First-principles data

TbMnO3 [Pnma], on the r2SCAN+D4 structure by HSE06 hybrid DFT (remark: on the structure from r²SCAN+D4) -> electronic permittivity 4.93 [experiment: electronic permittivity 5.73 (orthorhombic distorted perovskite, single crystal, along c, infrared reflectivity)]
SrIn(BF4)F2 [P1] by r2SCAN and r2SCAN+rVV10 -> electronic permittivity 2.37, ionic permittivity 4.30, refractive index 1.54, birefringence 0.049, reflectance below the gap 0.045, electronic polarisability 11.3 Å³ per formula unit
CaNiO3 [P63/mmc] by r2SCAN+U (remark: has imaginary modes) -> electronic permittivity 6.11, refractive index 2.47, birefringence 0.655, reflectance below the gap 0.180, electronic polarisability 8.20 Å³ per formula unit, highest polar longitudinal frequency 696 cm-1
Ag5AuF4 [Cm] by HSE06 hybrid DFT -> electronic permittivity 5.04, refractive index 2.24, birefringence 0.324, reflectance below the gap 0.147, electronic polarisability 22.1 Å³ per formula unit
BaAu2SiS4 [I222] by r2SCAN and r2SCAN+rVV10 -> electronic permittivity 5.96, ionic permittivity 5.48, refractive index 2.44, birefringence 0.198, reflectance below the gap 0.175, electronic polarisability 28.5 Å³ per formula unit
KTeOF3 [P42/n] by HSE06 hybrid DFT -> electronic permittivity 2.46, refractive index 1.57, birefringence 0.027, reflectance below the gap 0.049, electronic polarisability 7.85 Å³ per formula unit
FeF2 [Pbcn] by r2SCAN+U and HSE06 (remark: has imaginary modes) -> electronic permittivity 2.41, refractive index 1.55, birefringence 0.015, reflectance below the gap 0.047, electronic polarisability 2.80 Å³ per formula unit, highest polar longitudinal frequency 525 cm-1 [experiment: FeF2 (tetragonal, P42/mnm): refractive index 1.524 (single crystal, at 589 nm, along c, 298 K)]
C2H3CuN4 [P21/c] by HSE06 hybrid DFT -> electronic permittivity 3.27, refractive index 1.81, birefringence 0.266, reflectance below the gap 0.083, electronic polarisability 9.29 Å³ per formula unit